DFT-HSE06 run on K3Cr(OH)6 (R-3c) finished: largest sphere-integrated Cr moment magnitude = 2.51 μ_B
DFT-HSE06 run on MnV2O5 (Cmcm) finished: largest sphere-integrated Mn moment magnitude = 3.99 μ_B, largest sphere-integrated V moment magnitude = 0.84 μ_B
DFT-HSE06 run on BaRh(SO4)2 (P-1) finished: largest sphere-integrated Rh moment magnitude = 0.70 μ_B
DFT-HSE06 run on Cs2CoI5 (I4mm) finished: largest sphere-integrated Co moment magnitude = 2.42 μ_B
DFT-HSE06 run on LaCuZnFeO6 (Pc) finished: largest sphere-integrated Fe moment magnitude = 3.24 μ_B
DFT-HSE06 run on Co2(CO3)Cl2 (P2_1/m) finished: largest sphere-integrated Co moment magnitude = 2.60 μ_B
DFT-HSE06 run on LiTl3Mn2Cl9 (P-3m1) finished: largest sphere-integrated Mn moment magnitude = 4.20 μ_B
DFT-HSE06 run on SrFe(PO4)2 (P-1) finished: largest sphere-integrated Fe moment magnitude = 3.96 μ_B, largest sphere-integrated O moment magnitude = 0.42 μ_B
DFT-HSE06 run on FeSb3(PO4)6 (R3) finished: largest sphere-integrated Fe moment magnitude = 4.13 μ_B
DFT-HSE06 run on TlCu2SnBr8 (P-1) finished: largest sphere-integrated Cu moment magnitude = 0.30 μ_B
DFT-HSE06 run on MnO2 (P4_2/m) finished: largest sphere-integrated Mn moment magnitude = 2.70 μ_B; vs expt.: MnO2 (rutile, P42/mnm): ordered moment 2.34 μB (for Mn, neutron scattering)
DFT-HSE06 run on PbCu2(AsO4)(OH)3·2H2O (P21/c) finished: largest sphere-integrated Cu moment magnitude = 0.76 μ_B
DFT-HSE06 run on V2P2O7 (C2/m) finished: largest sphere-integrated V moment magnitude = 2.27 μ_B
DFT-HSE06 run on MnOF (R-3m) finished: largest sphere-integrated Mn moment magnitude = 3.35 μ_B
DFT-HSE06 run on NaBa3IrO6 (R-3c) finished: largest sphere-integrated Ir moment magnitude = 0.90 μ_B, largest sphere-integrated O moment magnitude = 0.18 μ_B
DFT-HSE06 run on CsLi2CeCl6 (R-3) finished: largest sphere-integrated Ce moment magnitude = 0.98 μ_B